[PBEsol] ZrTi2HfN4 (space group P4mm), on the lattice of ZrTi2NbN4: bulk resistivity at room temperature = 20.4 μΩ cm
[r²SCAN] fcc Ir, +3% biaxial strain in the (001) plane: bulk resistivity at room temperature = 6.3 μΩ cm; vs lab value: unstrained Ir (cubic, Fm-3m): resistivity 4.7 μΩ cm (273 K)
[PBEsol] PdNiSi₄ (space group P4/mmm, no. 123): bulk resistivity at room temperature = 19.2 μΩ cm
[r²SCAN] hexagonal WC (space group P-6m2), +3% biaxial strain in the (0001) plane, other dimensions held: bulk resistivity at room temperature = 17.3 μΩ cm; vs lab value: unstrained WC (WC type, P-6m2): resistivity 19.2 μΩ cm
[PBEsol] C54 TiSi₂ (space group Fddd, no. 70), +1.5% uniaxial strain along [010], other dimensions held: bulk resistivity at room temperature = 11.7 μΩ cm; vs lab value: unstrained TiSi2 (C54, Fddd): resistivity 15 μΩ cm
[PBEsol] Au₂InSn (space group P6̄m2, no. 187): bulk resistivity at room temperature = 11.7 μΩ cm
[PBEsol] LuAuGe (space group P6₃mc, no. 186), +3% biaxial strain in the (0001) plane (remark: doubtful): bulk resistivity at room temperature = 52.1 μΩ cm; vs lab value: unstrained LuAuGe (P63mc): resistivity 90 μΩ cm (polycrystal, 300 K)
[PBEsol] L12 YIn₃, +1% biaxial strain in the (001) plane, other dimensions held: bulk resistivity at room temperature = 13.5 μΩ cm; vs lab value: unstrained YIn3 (Pm-3m): resistivity 8 μΩ cm (single crystal, 295 K, four-wire resistance)
[PBEsol] L12 ScAl3 (space group Pm-3m): bulk resistivity at room temperature = 6.3 μΩ cm
[PBEsol] HfRh3 (space group Pm-3m), -1.2% biaxial strain in the (001) plane: bulk resistivity at room temperature = 10.6 μΩ cm
[PBEsol] TiVCN (space group P3m1, no. 156): bulk resistivity at room temperature = 25.1 μΩ cm
[PBEsol] hexagonal close-packed Re, at 7.5 GPa: bulk resistivity at room temperature = 11.2 μΩ cm; vs lab value: Re (hexagonal, P63/mmc) at ambient pressure: resistivity 18.9 μΩ cm (273 K)
[PBEsol] ScPt₂Ga (space group P6₃/mmc, no. 194): bulk resistivity at room temperature = 25.7 μΩ cm
[r²SCAN] VSb2 (space group I4/mcm): bulk resistivity at room temperature = 55.1 μΩ cm
[PBEsol] AcRhC (space group P4₂/mmc, no. 131): bulk resistivity at room temperature = 15.9 μΩ cm
[PBEsol] NbMo₂ (space group P3̄m1, no. 164): bulk resistivity at room temperature = 4.2 μΩ cm